Simulation summary

formula; space group; theory; result; experimental value
melilite-type Ba2ZnGe2OS6; -; r2SCAN; "equilibrium volume at 300 K 25.38 Å³/atom; ρ(300 K) 3.78 g/cm^3; B_static 46 GPa; B(0 K) 45 GPa; B(300 K) 44 GPa; isobaric heat capacity at 300 K 270 J/(mol K)"; volume = 24.96 Å³/atom (diffraction), density = 3.85 g/cm³ (tetragonal, calculated from X-ray cell)
TiSi2N4; Pnma; PET-MAD, harmonic, at constant volume, on a structure that the potential relaxed and DFT didn't; harmonic heat capacity at 298 K by a learned potential 105.0 J/(mol K); -
NbAgAu4; P4/mmm; r2SCAN; "hull distance 11 meV/atom; atomisation energy per atom 3.94 eV atom⁻¹; DOS at the Fermi level 0.46 per eV per atom; bare linear specific-heat coefficient γb 6.48 mJ/(mol K²); density ρ 15.67 g/cm^3; ΔEf with SOC -0.115 eV atom⁻¹"; -
Ti4Ni2O; Fd-3m; r2SCAN; "hull distance 0.0 meV/atom; atomisation energy per atom 5.56 eV atom⁻¹; DOS at the Fermi level 0.64 per eV per atom; bare linear specific-heat coefficient γb 10.57 mJ/(mol K²); density ρ 6.01 g/cm^3"; -
In2Al2PAs3; P-4m2; PBEsol; "lowest zone-center optical phonon frequency (negative if imaginary) 54.89 cm⁻¹; mean linear thermal expansivity at 300 K 4.402 10⁻⁶/K; Grüneisen constant γ at 300 K 0.576; molar heat capacity at constant pressure and 300 K 181.84 J/(mol K); entropy at 298.15 K 253.36 J/(mol K)"; -
Zn2Sn2SbAs3; C2; r²SCAN+rVV10, harmonic; "highest frequency in the r²SCAN phonon dispersion 238 cm⁻¹; vibrational contribution to the entropy at 298 K using the r²SCAN functional 298.4 J/(mol K); frequency of the most unstable phonon mode from r2SCAN (negative, or 0 if all modes are stable) 0 cm⁻¹; r2SCAN rms vibrational amplitude of Sb per Cartesian direction at 0 K 0.0389 Å; average vibrational frequency of Sb (r2SCAN) 129 cm⁻¹; Sb-sublattice mean force constant at the r2SCAN level 148 N/m"; -
ScRh8; I4/mmm; r2SCAN; "hull distance 99 meV/atom; atomisation energy per atom 5.51 eV atom⁻¹; DOS at the Fermi level 1.26 per eV per atom; bare linear specific-heat coefficient γb 26.64 mJ/(mol K²); density ρ 11.24 g/cm^3"; -
BaNi4Ga2; P4_2/mnm; r2SCAN; "hull distance 195 meV/atom; atomisation energy per atom 3.89 eV atom⁻¹; DOS at the Fermi level 0.48 per eV per atom; bare linear specific-heat coefficient γb 7.98 mJ/(mol K²); density ρ 7.70 g/cm^3"; -